{"compound": "B2 C2 Th1", "space_group": "P4/mbm, tetragonal", "method": "r2SCAN meta-GGA", "heat of formation [eV atom⁻¹]": -0.45}
{"compound": "As1 Cs1 Ga1 Ge5 Te1", "space_group": "Amm2, orthorhombic", "method": "r2SCAN meta-GGA", "heat of formation [eV atom⁻¹]": -0.23}
{"compound": "Ag1 Na1 Te1", "space_group": "P-6m2, hexagonal", "method": "r2SCAN meta-GGA", "heat of formation [eV atom⁻¹]": -0.57}
{"compound": "F6 Na1 Sb1", "space_group": "P312, trigonal", "method": "r2SCAN meta-GGA", "heat of formation [eV atom⁻¹]": -2.73, "expt.": "F6 Na1 Sb1 (Fm-3m): formation enthalpy -2060 kJ/mol (298 K)"}
{"compound": "Fe2 O4 Sr1", "space_group": "Cmc21, orthorhombic", "method": "HSE06 hybrid DFT", "heat of formation [eV atom⁻¹]": -2.15}
{"compound": "Co4 Ga1 Mn2 W1", "space_group": "P4/mmm, tetragonal", "method": "r2SCAN meta-GGA", "heat of formation [eV atom⁻¹]": -0.17}
{"compound": "Eu2(CN2)Cl2", "space_group": "C2/m", "method": "DFT (PBE)", "heat of formation [eV atom⁻¹]": -1.52}
{"compound": "Li2 Pd1 Se2", "space_group": "Immm, orthorhombic", "method": "DFT (PBE)", "heat of formation [eV atom⁻¹]": -0.80}
{"compound": "O3 Pd1 Zn2", "space_group": "P42/mmc, tetragonal", "method": "r2SCAN meta-GGA", "heat of formation [eV atom⁻¹]": -1.24}
{"compound": "Be1 Re2 Si3", "space_group": "P4mm, tetragonal", "method": "r2SCAN meta-GGA", "heat of formation [eV atom⁻¹]": -0.42}
{"compound": "K2 Pd2 Sn1", "space_group": "P-3m1, trigonal", "method": "r2SCAN meta-GGA", "heat of formation [eV atom⁻¹]": -0.34}
{"compound": "ordered LuOI0.5Br0.5", "space_group": "Pmma, orthorhombic", "method": "HSEsol", "heat of formation [eV atom⁻¹]": -2.99}
{"compound": "La1 Rh1 S3", "space_group": "Pnma, orthorhombic", "method": "DFT (PBE)", "heat of formation [eV atom⁻¹]": -1.26}
{"compound": "Ag1 In2 Ti1", "space_group": "P3m1, trigonal", "method": "optB88-vdW", "heat of formation [eV atom⁻¹]": 0.11}
{"compound": "Ca1 Cs2 I6 Sc1", "space_group": "P-6m2, hexagonal", "method": "r²SCAN+rVV10", "heat of formation [eV atom⁻¹]": -1.69}
{"compound": "Li2 Pb2 Te3", "space_group": "R-3m, rhombohedral", "method": "r2SCAN meta-GGA", "heat of formation [eV atom⁻¹]": -0.79}
{"compound": "SrBeCm2O5", "space_group": "C2, monoclinic", "method": "r2SCAN meta-GGA", "heat of formation [eV atom⁻¹]": -3.24}
{"compound": "cubic Mg2Sn", "method": "DFT (PBEsol)", "heat of formation [eV atom⁻¹]": -0.22, "expt.": "formation enthalpy -76.57 kJ/mol"}
{"compound": "BaSbO2Cl", "space_group": "Cmcm", "method": "rev-vdW-DF2", "heat of formation [eV atom⁻¹]": -2.27}
{"compound": "Cu2MoRu", "space_group": "P4/mmm", "method": "PET-MAD-S 1.6 (machine-learned potential)", "heat of formation [eV atom⁻¹]": 0.34}
{"compound": "Na4 O5 W1", "space_group": "C2/c, monoclinic", "method": "DFT (PBE)", "heat of formation [eV atom⁻¹]": -1.97}
{"compound": "As1 Co1 Li1 O4", "space_group": "Pc, monoclinic", "method": "DFT (PBE)", "heat of formation [eV atom⁻¹]": -1.32}
{"compound": "SrLaGe4", "space_group": "P6/mmm", "system": "1 + 1 superlattice", "method": "r2SCAN meta-GGA", "remark": "doubtful: it includes the strain energy of another functional's geometry", "heat of formation [eV atom⁻¹]": -0.57}
{"compound": "Ca1 F4 Sn1", "space_group": "P4/nmm, tetragonal", "method": "r²SCAN+rVV10", "heat of formation [eV atom⁻¹]": -3.28}
{"compound": "SnOBr2", "space_group": "Immm", "method": "r²SCAN+rVV10", "heat of formation [eV atom⁻¹]": -0.96}
{"compound": "As1 Ba2 O6 Sc1", "space_group": "Fm-3m, cubic", "method": "r2SCAN meta-GGA", "heat of formation [eV atom⁻¹]": -2.82}
{"compound": "B2 ScPt", "space_group": "Pm-3m", "system": "no spin", "method": "r2SCAN meta-GGA", "heat of formation [eV atom⁻¹]": -1.30, "expt.": "ScPt (Pm-3m): formation enthalpy -209.6 kJ/mol, or -1.086 eV/atom"}
{"compound": "Ag2SnBr6", "space_group": "P-31m", "method": "r²SCAN+rVV10", "heat of formation [eV atom⁻¹]": -0.57}
{"compound": "famatinite-type In0.25Ga0.75P", "method": "PET-OMat-S (machine-learned potential)", "heat of formation [eV atom⁻¹]": -0.36}
{"compound": "ordered LiI0.125Cl0.875", "space_group": "Fm-3m, cubic", "method": "SevenNet-0 (machine-learned potential)", "heat of formation [eV atom⁻¹]": -1.77}
{"compound": "La2 Pb1 Pt2", "space_group": "P4/mbm, tetragonal", "method": "DFT (PBE)", "heat of formation [eV atom⁻¹]": -1.03}
{"compound": "Li3UO4", "space_group": "Pm-3m", "method": "r²SCAN+U", "heat of formation [eV atom⁻¹]": -2.56}